Calculated properties

Within HSE06, monoclinic K2S2O5 [P21/m, monoclinic] is found to have a calculated smallest direct gap of 4.80 eV.
orthorhombic Ba2OBr2 [Ibam, orthorhombic] was studied in HSE06, where its calculated smallest direct gap equals 4.59 eV.
Within HSE06, Li10Hg2S7 [Fmm2] is found to have a calculated smallest direct gap of 3.77 eV.
orthorhombic Ca2MgC6 [Cmce, orthorhombic] was studied in HSE06, where its calculated smallest direct gap equals 2.80 eV.
Within PBEsol, rhombohedral TmLuO3 [R32, rhombohedral] (remark: 4f levels left out) is found to have a calculated smallest direct gap of 4.20 eV.
Within r2SCAN, rhombohedral LaGaO3 [R-3c, rhombohedral] (spin-paired calculation) is found to have a calculated smallest direct gap of 4.58 eV. When LaGaO3 (Pnma) is measured, the band gap is 4.4 eV.
Within HSE06, tetragonal Mg4CdZnN4 [P4/mmm, tetragonal] is found to have a calculated smallest direct gap of 2.37 eV.
CsTlCu2Se2 [P4mm] was studied in r2SCAN, where its calculated smallest direct gap equals 1.12 eV.